Computed values

Crystal & Space group & System & Functional & Volume per atom [A^3/atom] & measured \\
\hline
CrVO4-III & - & - & r2SCAN+rVV10 & 11.3 & volume 11.38 Å³/atom (diffraction) \\
tetragonal Sr2ZrF8 & I-42m & - & r2SCAN & 15.6 & - \\
HfZrCSi & P4/mmm & - & SevenNet-0 (machine-learned potential) & 16.7 & - \\
rhombohedral TiNb2B6 & R-3m & - & PBEsol & 8.9 & - \\
2H-ZnS & - & from an initial WZ structure & PET-MAD-S 1.6 (machine-learned potential) & 19.6 & volume 19.81 Å³/atom (diffraction) \\
orthorhombic Ga4P2AsSb & Amm2 & -1.5% axial strain in the [100] direction & r2SCAN & 22.7 & - \\
rhombohedral LiSn2P2 & R-3m & - & r2SCAN+rVV10 & 21.7 & - \\
rutile ZnF2 & - & pressurized to 12 GPa & MS2 & 10.7 & ZnF2 (P42/mnm) at ambient pressure: volume 11.55 Å³/atom (diffraction) \\
orthorhombic SrI2 & Pca21 & - & r2SCAN+rVV10 & 41.8 & SrI2 (Pbca): volume 41.18 Å³/atom (diffraction) \\
monoclinic MgGeSiO5 & C2/c & - & HSE06 & 10.6 & - \\
triclinic (N2S3)(HSO4) & P-1 & - & r2SCAN+D4 & 14.8 & - \\
Sr3CdCl8 & R-3m & - & vdW-DF3-opt2 & 29.3 & - \\
orthorhombic CaSi2H4I2 & Fmm2 & - & rev-vdW-DF2 & 21.2 & - \\
rhombohedral Ce2Mn9Al8 & R-3m & - & r2SCAN & 16.6 & - \\
hexagonal RbKV2H6 & P-6m2 & - & r2SCANh & 15.4 & - \\
tetragonal RbK2Ba2Bi3 & I-42m & - & r2SCAN+rVV10 & 43.5 & - \\
Sr2EuI4Cl2 & C2/c & - & PBE & 49.0 & - \\
K3BF6 & Fm-3m & - & r2SCAN & 13.7 & - \\
trigonal Li2BaMg(PO4)2 & P-3 & - & HSE06 & 11.2 & - \\
cubic Au2S & Pn-3m & ε_biax = +1% in the (001) plane & PBEsol+D3 & 23.5 & unstrained Au2S (Pn-3m): volume 21.09 Å³/atom (diffraction) \\
orthorhombic Ba4O3Te & Pmmm & - & r2SCAN & 26.7 & - \\
hexagonal ScCuCd & P-62m & - & PBEsol & 17.7 & - \\
hexagonal PdTe & - & - & PBE & 22.2 & volume 21.17 Å³/atom (diffraction) \\
tetragonal AlPSe4 & I-4 & - & PET-OMat-S (machine-learned potential) & 27.9 & - \\